Calculated properties

- NaCrSi2O6 [C2/c, no. 15]: vdW-DF2 spin magnetic moment μS on the chromium atom 2.38 μB; vs experimental value: ordered moment 2.3 μB (for Cr)
- A15 Cr3Ga: LAK spin magnetic moment μS on the chromium atom 3.12 μB
- chromium(II) fluoride [P21/c, no. 14]: PBE spin magnetic moment μS on the chromium atom 3.00 μB; vs experimental value: ordered moment 3.96 μB (distorted rutile, for Cr)